Calculated properties

Au3 Er3 Sb4 (space group #220) | r2SCAN | mean Bader basin volume (Er): 16.5 Å³ | mean Bader basin volume (Au): 24.8 Å³ | mean Bader basin volume (Sb): 28.4 Å³
ScNb6Sn6 (space group P6/mmm) | r2SCAN | electrons per atom (filled shells, Sc 3d): 1.8 | band centre from the Fermi level (filled shells, Sc 3d): -1.47 eV | electrons per atom (filled shells, Nb 4d): 4.3 | band centre from the Fermi level (filled shells, Nb 4d): -2.14 eV | electrons per atom (filled shells, Sn 5s): 1.3 | band centre from the Fermi level (filled shells, Sn 5s): -7.77 eV
scheelite-type SrMoO₄ (space group #88) | PET-OMAD-S (machine-learned potential) | volume: 14.4 Å³/atom [expt.: volume = 14.59 Å³/atom (diffraction)]
B1 Br4 Rb1 (space group #63) | r2SCAN+rVV10 | electron density of states mass: 0.80 m_e | effective density of conduction states at 300 K: 1.8e+19 per cm³ | distance to the next conduction band: 0.34 eV | hole mass: 6.5 m_e | hole density of states mass: 9.4 m_e | effective density of valence states at 300 K: 7.2e+20 per cm³
Co1 Hf2 P2 (space group #194) | r2SCAN | states at Fermi level with spin-orbit coupling: 0.26 per eV per atom | cohesive energy with spin-orbit coupling: 5.86 eV/atom
Fe1 Sb2 (space group #58) | r2SCAN | vibrational free energy (50 K): 29 meV/atom | vibrational free energy (100 K): 25 meV/atom | vibrational free energy (200 K): 5 meV/atom | vibrational free energy (298 K): -27 meV/atom | vibrational free energy (600 K): -165 meV/atom | vibrational free energy (1000 K): -409 meV/atom
Ra₂NpCmO₆ (space group #12) | r2SCAN | sizes of spin moments (with spin-orbit coupling, Np): 1.72 μB | sizes of spin moments (with spin-orbit coupling, Cm): 6.13 μB
1L molybdenum diselenide/thallium(101̄0) interface | r2SCAN+rVV10 with HSE06 band edges (remark: this method failed a lab check: a barrier's change between two contacts, against spectra) | electron barrier: 0.398 eV | hole barrier: 1.408 eV